Simulation summary

Crystal, Symmetry, Case, expt., Method, Result
L10 FePt, P4/mmm, at 12 GPa, "FePt (P4/mmm): ordered moment 2.8 μB (for Fe, by neutron diffraction, on a bulk sample)", SCAN, density of states within about 0.2 eV of the Fermi level 0.543 states/eV per atom; mean Fermi velocity 5.988 10⁵ m/s; spin polarisation near the Fermi level -47.29 %; largest spin moment on one atom 3.157 μB
Sc4N3, R-3m, "(01-12) surface, ending in half a plane of Sc over half a plane of N, half a plane of Sc and N", -, r2SCAN, surface energy 1.93 J/m²